Simulation summary

PtBaSeO₆ (space group P312) by r2SCAN => m_h* (ab plane) 13 m0, hole mass parallel to the c-axis 7.4 m0
MnCuTeO₆ (space group P4₂nm) by r2SCAN => formation energy per atom -1.28 eV atom⁻¹
Ni3Ti3Te2O16 (space group Cm) by r2SCAN+U => effective density of states for holes at T = 300 K 2.2e+20 per cm³, separation of the two highest valence bands in the VBM spin channel 0.24 eV, magnitude of the VBM offset between spin channels 0.54 eV
ZnIr₂Ba (space group R3̄m) by r2SCAN => ω_p 2.40 eV, RMS Fermi velocity 2.72 ×10⁵ m/s, ρλ 30.7 ×10⁻¹⁶ Ω m², ħω_p,min 1.17 eV, largest principal plasma frequency 2.82 eV, resistivity × MFP along the best axis 21.5 ×10⁻¹⁶ Ω m²
tetragonal HfO₂, -2.4% biaxial strain in the (100) plane by WC => calculated minimum direct band gap 4.541 eV [measured: unstrained HfO2 (monoclinic, P21/c): smallest direct gap = 5.61 eV (powder, 300 K, diffuse reflectance)]
Sn₄Pd₂Ca₃ (space group C2/m) by r2SCAN => mean interband ε″ (800–2500 nm) 30
HgAu₄Hf (space group C2/m) by HSE06 => calculated band gap E_g 0.00 eV
Si2(CN2)N2 (space group Aea2), interstitial Ta by r2SCAN with HSE06 band edges (remark: further charges may be stable) => emission FWHM at 300 K for electron capture in charge state 0 0.68 eV
VTiF₆ (space group Fm3̄m) by r2SCAN+U => spontaneous magnetization 0.29 T
K2CaPbF6 (space group P21/c) by r2SCAN => average QTAIM atomic volume of K 20.0 Å³, average QTAIM atomic volume of Ca 11.7 Å³, average QTAIM atomic volume of Pb 21.9 Å³, average QTAIM atomic volume of F 17.8 Å³
Hf4Nb2Sn3C3 (space group C2/c) by r2SCAN => Nb–C nearest-neighbor distance 2.22 Å, Hf–C nearest-neighbor distance 2.26 Å, Nb–Sn nearest-neighbor distance 3.02 Å
Ga₃Pt₄Mg₂ (space group Cmce) by r2SCAN => resistivity–mean free path product along the worst axis 23.5 ×10⁻¹⁶ Ω m²
Ruddlesden-Popper TiSr₂O₄, Li_Sr by r2SCAN with HSE06 band edges => zero-phonon energy for electron capture at a centre of charge 0 2.76 eV, average phonon energy for electron capture in charge state 0 54 meV, lower limit of the Huang-Rhys parameter for electron capture at q = 0 21.4, classical nonradiative multiphonon (NMP) barrier for electron capture in charge state 0 0.56 eV, vertical emission energy for radiative electron capture by the 0 state 1.61 eV
CSe₂ (space group R3̄c), at 1 GPa by HSE06+D3 => unit-cell edge length a 12.26 Å, unit-cell parameter c 15.76 Å, ρ_calc 3.300 g/cm^3, average nearest-neighbour interatomic distance 1.685 Å
SrFeCoSi2 (space group I-4m2) by r2SCAN => R at λ = 450 nm 38 %, R at λ = 550 nm 42 %, R at λ = 633 nm 40 %, R at λ = 650 nm 42 %
Cu₅Pt₆Sb (001) surface (space group Immm), 11.9 Å film by HSE06 => electronic density of states near the Fermi level (within about 0.2 eV) 0.288 states/eV per atom
Sc2Cu2Bi (space group P4/mbm) by r2SCAN => average QTAIM atomic volume of Sc 12.2 Å³, average QTAIM atomic volume of Cu 19.8 Å³, average QTAIM atomic volume of Bi 30.7 Å³
galena (PbS) (space group Fm-3m), +1% biaxial strain in the (111) plane by PET-OMAD-S (machine-learned potential) => elastic strain energy 0.936 meV atom⁻¹, average in-plane stress (tensile positive) 0.573 GPa
CdMg₂SeS₂ (space group Cmc2₁) by a hybrid's calculation of manganese's light (HSE06 ΔSCF on r2SCAN+U's structure, scaled to measurement) => luminescence energy of divalent manganese 2.235 eV
AlFeMn₂O₆ (space group P1) by r2SCAN+U => EFG V_zz (Fe) 3.06 ×10²¹ V/m², iron electric field gradient (EFG) asymmetry parameter 0.96, EFG V_zz (Al) 0.89 ×10²¹ V/m², aluminum electric field gradient (EFG) asymmetry parameter 0.88, abs(C_Q) for Al 3.16 MHz, highest NQR transition frequency for Al 0.853 MHz
K₃O₃N (310) surface (space group I4cm), top layer O, then K, O and 2 N, from the bulk band edges by HSE06 => conduction band minimum below the vacuum level 1.68 eV
SrPd₅(101̄0) on Sr₄As₂O(110) by r2SCAN+rVV10 => shortest distance across the interface 2.18 Å, interfacial dipole energy 3.38 eV
Ta₂CuO₆ (space group Imm2) by PBE0 => calculated energy of the lowest unoccupied state relative to the highest occupied state 3.950 eV, maximum spin magnetic moment on a single atom 0.756 μB
film of zirconium monosilicide on aluminum arsenide (001) by r2SCAN => specific interfacial energy 0.943 J m-2
IrZnSr₃O₆ (space group C2/c), Ir(4f7/2) photoemission peak by HSE06 => binding energy relative to the valence band maximum 60.21 eV
HfSrN₂ (space group P4/nmm), at 600 K by r2SCAN => frequency at 50% cumulative lattice thermal conductivity 80 cm⁻¹, frequency at 90% cumulative lattice thermal conductivity 523 cm⁻¹
LaAgSn (space group P63/mmc) by r2SCAN => calculated band gap E_g 0.00 eV
AuMnRbCl₆ (space group C2) by r2SCAN+U+rVV10 => effective density of states for holes at T = 300 K 1.4e+21 per cm³, separation of the two highest valence bands in the VBM spin channel 0.06 eV, magnitude of the VBM offset between spin channels 0.36 eV
WNiLaNaO₆ (space group P2₁/m) by r2SCAN+U => maximum spin moment within an atomic sphere 1.71 μB
Al₂PtPd₂IrTi₂ (space group P4̄m2) by r2SCAN => interband ε_2 at 3 eV 12, interband ε_2 at 5 eV 10
AgGa2AsS2 (space group I-4m2), at 1 GPa by HSE06 => calculated minimum direct band gap 1.240 eV
orthorhombic MgGeN2 (space group Pna21) by vdW-DF-cx => formation energy per atom -0.83 eV atom⁻¹